DFT results

| compound | symmetry | expt. | method | result |
|---|---|---|---|---|
| orthorhombic FeBON | Pmc21, #26 | - | DFT-r2SCAN | B/G 1.76; longitudinal wave speed cL 9.16 km s⁻¹; transverse sound velocity 5.21 km s⁻¹; average speed of sound 5.80 km s⁻¹; T_Debye 862 K; glass limit of κ_lat 2.7 W/(m·K) |
| C14H20CuF12N2O2 | P2/c | volume = 10.31 Å³/atom (295 K, diffraction) | SevenNet-l3i5+D3(BJ) (machine-learned potential) | mean atomic volume 9.6 Å³/atom |
| orthorhombic Ge2ON2(100)/orthorhombic BaZnF4(110) interface | - | - | r²SCAN+rVV10 | work of interfacial separation 1.92 J/m^2; minimum interfacial distance 1.76 Å; interface dipole (ID) 2.61 eV |
| tetragonal SrMgSn | P4/nmm, #129 | - | DFT-r2SCAN | absorptive part of the interband relative permittivity at 0.5 eV 2.6; absorptive part of the interband relative permittivity at 0.75 eV 2.8; absorptive part of the interband relative permittivity at 1 eV 2.8; absorptive part of the interband relative permittivity at 1.25 eV 3.5; absorptive part of the interband relative permittivity at 1.5 eV 5.7; absorptive part of the interband relative permittivity at 2 eV 21 |